DFT results

Task: estimate the PET-OMAD-S (machine-learned potential) result for Cu3AgZn2Si2Te8 in C2 (-0.5% biaxial strain in the (010) plane).
Answer: V/N 27 Å³ per atom

Task: estimate the HSE06+D3 result for AgNCO in Cmcm, #63 (remark: doubtful: it relaxed to a cell whose proportions differ from the given one's by over 8%).
Answer: V/N 16 Å³ per atom

Q: What does DFT (r2SCAN) give for Ag2OF in Imma, #74?
A: The V/N is 14 Å³ per atom.

Task: estimate the DFT-LDA result for LaGa3Al4 in P4/mmm, #123.
Answer: V/N 19 Å³ per atom

Q: What does r²SCAN+D3(BJ) give for C14H12O8S4 in P-1, #2 (-0.5% uniaxial strain along [001])?
A: The V/N is 11 Å³ per atom.
Experiment gives unstrained C14H12O8S4 (P-1) a volume of 11.43 Å³/atom (100 K, diffraction).

Q: What does CHGNet 0.3.0 (machine-learned potential) give for InAl3N4 in R3m, #160 (+2.4% biaxial strain in the (0001) plane)?
A: The V/N is 12 Å³ per atom.

Task: estimate the DFT (r2SCAN) result for Na5GaO4 in Pbca, #61.
Answer: V/N 14 Å³ per atom
In experiments on it, the volume is 13.79 Å³/atom (diffraction).

Task: estimate the DFT (r2SCAN) result for MoTc4AlSi2 in I4/mcm, #140.
Answer: V/N 14 Å³ per atom

Q: What does DFT (PBEsol) give for CoNi3Si4 in Pmc21 (-4.5% biaxial strain in the (001) plane)?
A: The V/N is 11 Å³ per atom.

Q: What does DFT (r2SCAN) give for Ca4IrAg in C2/c, #15?
A: The V/N is 29 Å³ per atom.

Task: estimate the DFT (r2SCAN) result for Ni7Pt4Zn2In3N2 in P4/mmm, #123.
Answer: V/N 13 Å³ per atom

Q: What does PET-OMat-S (machine-learned potential) give for Cu2AuTe6 in P-31m, #162?
A: The V/N is 25 Å³ per atom.

Task: estimate the r²SCAN+rVV10 result for C7H7BO3 in C2/c, #15.
Answer: V/N 9 Å³ per atom

Task: estimate the DFT (PBEsol) result for CaCu2As2 in P-3m1, #164.
Answer: V/N 19 Å³ per atom

Task: estimate the r²SCAN+rVV10 result for Sn5PbSe8 in C2/m, #12.
Answer: V/N 27 Å³ per atom

Task: estimate the DFT (r2SCAN) result for Zr6CoGe2 in P-62m.
Answer: V/N 20 Å³ per atom

Q: What does DFT (PBEsol) give for ZrSi2 in P21/m, #11?
A: The V/N is 16 Å³ per atom.
Experiment gives ZrSi2 (Cmcm) a volume of 16.71 Å³/atom (diffraction).

Task: estimate the DFT (r2SCAN) result for PtZnAl4 in I41/amd, #141.
Answer: V/N 17 Å³ per atom

Task: estimate the hybrid DFT (HSE06) result for trigonal BaSi2 in P-3m1 (-2.4% uniaxial strain along [0001]).
Answer: V/N 25 Å³ per atom
As measured, unstrained BaSi2 (P-3m1) has a volume of 25.20 Å³/atom (diffraction).

Task: estimate the r²SCAN+rVV10 result for spinel Ag2MoO4.
Answer: V/N 14 Å³ per atom
In the lab, it shows a volume of 14.45 Å³/atom (298 K, diffraction).

Task: estimate the DFT (r2SCAN) result for Sr2RhAuN in P4/mmm.
Answer: V/N 22 Å³ per atom

Task: estimate the rev-vdW-DF2 result for SrZnOS in R3m, #160.
Answer: V/N 19 Å³ per atom

Q: What does CHGNet 0.3.0 (machine-learned potential) give for NaRuBiSbO6 in R3, #146?
A: The V/N is 14 Å³ per atom.

Q: What does DFT (r2SCAN) give for Ti6Ga2C in Fm-3m, #225?
A: The V/N is 15 Å³ per atom.